Computed values

| Crystal | Symmetry | Case | Theory | Remark | Result | measured |
|---|---|---|---|---|---|---|
| NaTiS2 | P-3m1 | at 5 GPa | PET-MAD-S 1.6 (machine-learned potential) | - | cell volume per atom 16.8 Å³ per atom | NaTiS2 (R-3m) at ambient pressure: volume 17.87 Å³/atom (diffraction) |
| tetragonal PdPtAgZn intermetallic | #99 | - | r²SCAN | - | rigidity modulus 49.6 GPa; Young's modulus E 135 GPa; Poisson ratio 0.36; crystallographic density Dx 13.1 g/cm^3; modulus of hydrostatic compression 162 GPa; universal anisotropic index 1.8 | - |
| MoMn5 | F-43m | - | r²SCAN | - | net magnetization 0.00 Bohr magnetons per atom | - |
| huntite-type neodymium gallium borate | - | Be at the B position, 9e site at (0.44, 0, 0.5), most favorable growth conditions for the defect | r²SCAN with HSE06 band edges | further charges may be stable | defect formation energy of the 0 charge state for EF at the valence band edge 2.46 eV; defect formation energy of the -1 charge state for EF at the valence band edge 3.84 eV | - |
| tetragonal ordered CaMgGe0.5Si0.5 | #99 | - | r²SCAN | - | rigidity modulus 39.6 GPa; Young's modulus E 94.4 GPa; Poisson ratio 0.19; crystallographic density Dx 2.71 g/cm^3; modulus of hydrostatic compression 50.9 GPa; universal anisotropic index 0.16 | - |
| trigonal Al1 Bi1 O6 Te1 | #163 | temperature: 300 | r²SCAN | - | c-axis lattice thermal conductivity at room temperature from the Boltzmann transport equation with r2SCAN 5.13 W m⁻¹ K⁻¹ | - |
| RaGa(BO3)F2 | P63/m | - | r²SCAN | - | shortest B–O bond length 1.37 angstrom; shortest Ga–O bond length 1.86 angstrom; shortest Ga–F bond length 1.96 angstrom; shortest Ra–F bond length 2.90 angstrom | - |
| Ag2ZnAlSe4 | I-4 | - | r²SCAN+rVV10 | - | cell volume per atom 24.1 Å³ per atom | - |
| orthorhombic Li2BeCl4 (lithium beryllium chloride) | #62 | - | r²SCAN | - | b-axis electron effective mass 0.45 mₑ; me* along a 0.54 mₑ; me*[001] 0.56 mₑ | - |
| orthorhombic strontium magnesium fluoride | #36 | - | r²SCAN | - | cell volume per atom 13.3 Å³ per atom | SrMgF4 (P21): volume 13.20 Å³/atom (150 K, diffraction) |
| CaGeSiO5 | C2/c | Li on Ca's site | DD-RSH-CAM | further charges may be stable | transition level ε(0/−) measured from the VBM 2.51 eV; transition level ε(0/−) measured down from the CBM 5.17 eV | - |
| Pt2TiAl | Pmmn | - | r²SCAN | - | Fermi-level DOS projected onto Pt 5d orbitals (per eV per Pt atom) 0.28; Fermi-level DOS projected onto Ti 3d orbitals (per eV per Ti atom) 1.21; Fermi-level DOS projected onto Al 3p orbitals (per eV per Al atom) 0.32 | - |
| Sc5BTe4 | I4/m | - | r²SCAN | - | principal EFG component Vzz at the B site 0.93 ×10²¹ V/m²; asymmetry parameter η of the B EFG tensor 0.00; unsigned quadrupole coupling constant (QCC) of B 0.917 MHz; maximum boron nuclear quadrupole resonance (NQR) frequency 0.458 MHz; principal EFG component Vzz at the Te site 4.97 ×10²¹ V/m²; asymmetry parameter η of the Te EFG tensor 0.04 | - |
| monoclinic ordered W0.5Mo0.5Te2 | #8 | - | r²SCAN+rVV10 | - | elastic stiffness C44 48.8 GPa; elastic stiffness C55 11.8 GPa; elastic stiffness C66 19.4 GPa; elastic stiffness C15 0.6 GPa; elastic stiffness C25 -1.9 GPa; elastic stiffness C35 -29.6 GPa | - |
| tetragonal B2 Fe5 Si1 Ti2 | #127 | - | r²SCAN | - | principal EFG component Vzz at the B site -0.07 ×10²¹ V/m²; asymmetry parameter η of the B EFG tensor 0.92; unsigned quadrupole coupling constant (QCC) of B 0.066 MHz; maximum boron nuclear quadrupole resonance (NQR) frequency 0.037 MHz | - |
| tetragonal Ca2PtIn intermetallic | #123 | - | r²SCAN | - | average DOS within approximately ±0.2 eV of the Fermi level 0.468 states/eV per atom | - |
| monoclinic Eu2YbNbO6 (europium ytterbium niobium oxide) | #14 | - | r²SCAN | - | Eu-projected spin moment magnitude from a calculation with spin-orbit coupling 6.50 μ_B; Yb-projected spin moment magnitude from a calculation with spin-orbit coupling 0.46 μ_B; total spin magnetization with SOC 13.06 μB per formula unit | - |
| hexagonal Ca3AuSn3Ge2 (calcium gold tin germanide) | #189 | - | r²SCAN | - | real part of the relative permittivity at 633 nm -2.8; optical dielectric constant (imaginary part, 633 nm) 21 | - |
| Zn2AuAlTe4 | I-42m | - | r²SCAN | - | bulk elastic modulus 52 GPa | - |
| triclinic Cu9O10 (copper oxide) | #2 | - | r²SCAN+U+rVV10 | - | rigidity modulus 34 GPa; Young's modulus E 91 GPa | - |
| trigonal TiMn2Se6 (titanium manganese selenide) | #164 | - | HSE12 | - | computed band gap Eg 0.00 eV | - |
| GaSe | P-6m2 | Se 3d5/2 core level | HSE | - | electron binding energy with the valence band edge Ev taken as zero 53.51 eV | - |
| orthorhombic B6 N1 P5 | #25 | +3% biaxial strain parallel to (001) | r²SCAN+D4 | - | computed band gap Eg 1.00 eV | - |
| hexagonal FeIr3 intermetallic | #194 | - | GGA-PBEsol | not the ground state | crystallographic density Dx 19.62 g/cm^3; avg. NN distance rNN 2.622 angstrom; unit-cell parameter a 5.384 angstrom; c-axis length 4.264 angstrom; mean distance d_avg of the 12 nearest atoms from the Fe site 2.657 angstrom | FeIr3 (chengdeite, Pm-3m): density 19.3 g/cm³ (X-ray density) |